Calculated properties

We ran PET-OMAD-S (machine-learned potential) on TiWRuAl (F4̄3m) and found that its lowest q = 0 optical phonon frequency ν_opt (minus sign if imaginary) is 87.99 cm⁻¹.
We ran DFT (PBEsol) on Sc2InN3 (I4/mmm) (+1.5% biaxial strain in the (001) plane) and found that its lowest q = 0 optical phonon frequency ν_opt (minus sign if imaginary) is 127.9 cm⁻¹, its directionally averaged lattice thermal conductivity κ_L at 300 K is 12.71 W m⁻¹ K⁻¹, its κ_L perpendicular to c at 300 K is 14.00 W m⁻¹ K⁻¹ and its average lattice thermal conductivity of the isotopically pure crystal at 300 K is 12.72 W m⁻¹ K⁻¹.
We ran DFT (PBEsol) on A-lanthanum sesquioxide (-1.5% (0001) biaxial strain) and found that its average electron effective mass is 1.27 m_e.
We ran DFT (PBEsol) on Li₂PtAl (F4̄3m) and found that its phonon-limited resistivity along the most conductive direction at 300 K, including spin-orbit coupling is 7.57 μΩ-cm, its ratio of the largest to the smallest principal resistivity with spin-orbit coupling (SOC) is 1, its Ziman electron-phonon resistivity at 77 K with SOC is 1.09 μΩ-cm, its phonon-limited temperature coefficient of resistivity α (300 K, SOC included) is 0.39 % per K, its electron transport lifetime τ_tr at 300 K (Drude model, SOC included) is 12.9 fs and its Drude plasma frequency ω_p from PBEsol with SOC is 7.07 eV.
We ran r2SCAN+rVV10 on Ca₂O(OH)₂ (P3̄m1) and found that its theoretical density is 2.64 g/cm3, its decomposition energy (negative if stable) is 29 meV atom⁻¹ and its cohesive energy per atom is 4.90 eV/atom.
When α-MoB2 (P6/mmm) (at 5 GPa) is calculated with DFT (PBE), the lowest q = 0 optical phonon frequency ν_opt (minus sign if imaginary) is 296.3 cm⁻¹.
We ran r2SCAN meta-GGA on CuThCl (P3̄m1) and found that its hyperbolic bandwidth is 0.00 eV, its chroma is 10, its CIE L* is 64, its a* (CIE 1976 L*a*b*) is -3, its b* (yellowness/blueness) is 9 and its smallest eigenvalue of the plasma frequency tensor is 0.25 eV.
When VMoCSi (P3m1) is calculated with DFT (PBEsol), the C13 is 165.9 GPa, the C33 is 471.7 GPa, the C44 is 176.4 GPa, the polarization-averaged intraband plasma energy is 3.695 eV, the basal-plane Drude plasma energy ħω_p is 3.794 eV and the c-axis Drude plasma frequency is 3.489 eV.
When ordered PdI₀.₅Br₀.₅Cl (Pc) is calculated with r2SCAN+rVV10, the calculated energy band gap is 0.59 eV.
When sodium magnesium orthophosphate (P2₁/c) is calculated with r2SCAN+rVV10, the static dielectric constant ε_0 is 4.6.
We ran HSE06 hybrid DFT on NaLu₂HF₆ (P1) and found that its magnetic moment per atom is 0.00 Bohr magnetons per atom.
We ran DFT (PBEsol) on inverse perovskite Sc₃InC and found that its ΔH_f is -0.73 eV/atom.
We ran r2SCAN meta-GGA on MDH (P4₁2₁2) and found that its calculated E_g (direct) is 5.82 eV.
When Hf₅Re₄Cu (P4/nmm) is calculated with r2SCAN meta-GGA, the bulk modulus is 199 GPa.
When lunar caustic (R3̄c) is calculated with DFT-LDA, the orientationally averaged effective hole mass (harmonic average) is 2.163 m_e.
We ran r2SCAN meta-GGA on BaHoNi2O6 (R3) and found that its volume is 11.3 A^3/atom.
We ran r2SCAN meta-GGA on Li₂SiAs₂ (P4̄m2) and found that its volume is 18.4 A^3/atom.
When ordered Te₂I₀.₅Br₀.₅ (C2/m) is calculated with rev-vdW-DF2, the theoretical density is 5.70 g/cm3 and the decomposition energy (negative if stable) is -3 meV atom⁻¹.
When B3 zinc monoxide (+1.5% (001) biaxial strain) is calculated with RPBE, the volume is 12.9 A^3/atom. Experiment gives unstrained ZnO (P63mc) a volume of 11.90 Å³/atom (293 K, diffraction).
We ran HSE06 hybrid DFT on gallium(III) arsenate (Cmcm) and found that its magnetic moment per atom is 0.00 Bohr magnetons per atom.
When L12 ZrIr₃ (-1.5% (001) biaxial strain) is calculated with DFT-LDA, the average DOS within approximately ±0.2 eV of the Fermi level is 0.631 states/eV per atom, the mean carrier speed at the Fermi energy is 5.613 10⁵ m/s, the E(ε) − E(0) is 9.868 meV atom⁻¹ and the mean in-plane stress σ_∥ (positive = tensile) is -7.165 GPa.
We ran PET-OMat-S (machine-learned potential) on ordered NaCrP₀.₂₅As₀.₇₅ (Pmm2) and found that its lowest q = 0 optical phonon frequency ν_opt (minus sign if imaginary) is 92.33 cm⁻¹.
We ran DFT (PBEsol) on HfSiC₂ (R3m) (+1% (0001) biaxial strain) and found that its calculated minimum direct band gap is 1.246 eV.
When Sr₂VMoO₆ (I4/m) is calculated with r2SCAN+U, the theoretical density is 5.69 g/cm3 and the decomposition energy (negative if stable) is 6 meV atom⁻¹.